{"formula": "Ba2InIrO6 (barium indium iridium oxide)", "sg": "Fm-3m", "xc": "DFT (r2SCAN)", "wavelength (dip in reflectance) [nm]": 540, "reflectance (dip in reflectance) [%]": 19}
{"formula": "Ta-Ga compound Ta3Ga2", "sg": "P4/mbm", "xc": "DFT (r2SCAN)", "plasma energy [eV]": 3.9, "root mean square Fermi speed [×10⁶ m/s]": 0.57, "coupling weighted logarithmic mean phonon energy [meV]": 15, "coupling weighted root mean square phonon energy [meV]": 18, "lambda times mean square phonon energy [meV²]": 70, "phonon energy below which half of lambda lies [meV]": 14}
{"formula": "ilmenite-type cadmium metagermanate", "xc": "DFT (r2SCAN)", "electron mass (in the ab plane) [m_e]": 0.24, "electron mass (along c) [m_e]": 0.22}
{"formula": "Y-Rh-Bi compound Y4RhBi", "sg": "P21/m", "xc": "DFT (r2SCAN)", "shear modulus [GPa]": 24.4, "Young's modulus [GPa]": 63.5, "Poisson ratio": 0.30, "density [g/cm³]": 6.54, "hydrostatic bulk modulus [GPa]": 52.3}
{"formula": "monolayer MoS2 on IrTe2", "xc": "r2SCAN+rVV10", "work function of the contact [eV]": 5.097}
{"formula": "GaAs (110) contacted by ZrIr2", "xc": "DFT (r2SCAN)", "interface energy [J/m²]": 0.71}
{"formula": "CaPd2Sb2", "sg": "P4/nmm", "xc": "DFT (r2SCAN)", "calculated band gap [eV]": 0.00}
{"formula": "CaPdAs2 (calcium palladium arsenide)", "sg": "Cmcm", "case": "(001) face, 9.3 Å slab", "xc": "MS-B86bl", "remark": "doubtful: it includes the strain energy of another functional's geometry", "surface energy [J/m2]": 0.63}
{"formula": "SrSb2F12", "sg": "C2", "xc": "DFT (r2SCAN)", "r2SCAN gap without the coupling [eV]": 5.82}
{"formula": "Ti2NbSi2 (titanium niobium silicide)", "sg": "P4/mbm", "xc": "DFT (r2SCAN)", "resistivity at 300 K (a) [μΩ cm]": 22, "resistivity at 300 K (c) [μΩ cm]": 15}
{"formula": "V-Ru compound VRu8", "sg": "I4/mmm", "xc": "PET-OMat-S (machine-learned potential)", "formation energy [eV/atom]": 0.05}
{"formula": "Zn4Sn3SiP8", "sg": "C2", "case": "-1.2% isotropic strain within the (001) plane", "xc": "hybrid DFT (HSE06)", "calculated band gap [eV]": 1.92}
{"formula": "Mg-Hf-Zr compound Mg2HfZr2", "sg": "I4/mmm", "xc": "DFT (r2SCAN)", "calculated band gap with spin-orbit coupling [eV]": 0.00}
{"formula": "AgMg4Zn", "sg": "Cmmm", "xc": "DFT (PBEsol)", "remark": "doubtful: the cell and its end members may not have kept one structure", "energy of mixing from AgZn5 and AgMg5 in the P-62m structure [meV/atom]": -26.46}
{"formula": "C9H3BCl4F2N2", "sg": "P-1", "xc": "HSE06+D3(BJ)", "remark": "doubtful", "electron effective mass [m_e]": 3.20}
{"formula": "Ag3F4 (silver fluoride)", "sg": "I-42d", "xc": "DFT (r2SCAN)", "energy above hull [meV/atom]": 0.0, "cohesive energy [eV/atom]": 2.97, "density [g/cm³]": 7.03}
{"formula": "Sb(TeO3)Cl", "sg": "Pnma", "xc": "r2SCAN+rVV10", "electron effective mass [m_e]": 1.10}
{"formula": "Ta-Mo-Mn compound TaMo2Mn", "sg": "Immm", "xc": "DFT (PBEsol)", "lowest optical phonon at the zone centre (negative if imaginary) [cm⁻¹]": 150.3}
{"formula": "Co2TaAl", "sg": "P4/mmm", "xc": "DFT (r2SCAN)", "colour CIELAB (L*)": 75, "colour CIELAB (a*)": -2, "colour CIELAB (b*)": 0.00, "colour CIELAB (C*)": 2}
{"formula": "Ta2W2O11 (tantalum tungsten oxide)", "sg": "R-3m", "case": "holes in the valence band", "xc": "HSE06 with spin–orbit coupling", "highest power factor over relaxation time (300 K) [×10¹⁰ W/(m K² s)]": 30, "highest power factor over relaxation time (600 K) [×10¹⁰ W/(m K² s)]": 35, "highest power factor over relaxation time (900 K) [×10¹⁰ W/(m K² s)]": 36}
{"formula": "LaCu2As2O4Se2", "sg": "C2/m", "xc": "DFT (r2SCAN)", "wavelength (dip in reflectance) [nm]": 520, "reflectance (dip in reflectance) [%]": 23}
{"formula": "Hf3Zr3AlSb2 (hafnium zirconium aluminum antimonide)", "sg": "P-62m", "xc": "DFT (r2SCAN)", "remark": "metallic, and in good metals electrons carry most of the heat", "bulk over shear modulus": 2.01, "longitudinal sound speed [km/s]": 4.62, "transverse sound speed [km/s]": 2.53, "mean sound speed [km/s]": 2.82, "Debye temperature [K]": 300, "minimum lattice thermal conductivity [W/(m K)]": 0.69}
{"formula": "MgSi(BO3)2", "sg": "R-3", "xc": "DFT (r2SCAN)", "mean phonon frequency (Mg) [cm-1]": 299, "mean phonon frequency (Si) [cm-1]": 501, "mean phonon frequency (B) [cm-1]": 921, "mean phonon frequency (O) [cm-1]": 586}
{"formula": "Li3Sc2PaS6", "sg": "C2/m", "xc": "DFT (r2SCAN)", "volume [Å³/atom]": 18.9}
{"formula": "K3Tl4InBr8 (potassium thallium indium bromide)", "sg": "R-3m", "xc": "r2SCAN shifted to the HSE06 gap with spin–orbit coupling", "refractive index at 589 nm (across c)": 2.16, "refractive index at 589 nm (along c)": 2.17}
{"formula": "LaPt5Ge2 (lanthanum platinum germanide)", "sg": "Immm", "xc": "DFT (r2SCAN)", "states at Fermi level with spin-orbit coupling [per eV per atom]": 0.49}
{"formula": "1T-HfS2", "sg": "P-3m1", "xc": "r2SCAN+rVV10", "shear modulus [GPa]": 27.3, "Young's modulus [GPa]": 66.4, "Poisson ratio": 0.22, "density [g/cm³]": 6.00, "hydrostatic bulk modulus [GPa]": 29.6, "universal anisotropy index": 5.7, "measured": "density 6.03 g/cm³ (hexagonal, theoretical density), bulk modulus 31.9 GPa"}
{"formula": "RbAuNpS3", "sg": "Cmcm", "xc": "hybrid DFT (HSE06)", "calculated least direct gap [eV]": 1.97}
{"formula": "C14H16Cl2PtS2", "sg": "P-1", "xc": "r2SCAN+rVV10", "volume [Å³/atom]": 11.0, "measured": "volume 11.44 Å³/atom (150 K, diffraction)"}
{"formula": "BaSrGeS4", "sg": "P21/m", "xc": "r2SCAN+rVV10", "elastic constant (C44) [GPa]": 20.6, "elastic constant (C55) [GPa]": 28.1, "elastic constant (C66) [GPa]": 7.6, "elastic constant (C15) [GPa]": -17.5, "elastic constant (C25) [GPa]": 1.5, "elastic constant (C35) [GPa]": 7.0}
{"formula": "Rb2PdTe2 (rubidium palladium telluride)", "sg": "Immm", "case": "at 300 kelvin", "xc": "r2SCAN+rVV10", "median speed (heat carriers along the worst direction) [km/s]": 1.3, "median lifetime (heat carriers along the worst direction) [ps]": 12}
{"formula": "iridium disulfide (IrS2)", "sg": "Pnma", "xc": "B3LYP", "calculated band gap [eV]": 1.63, "measured": "optical gap 0.9 eV (298 K)"}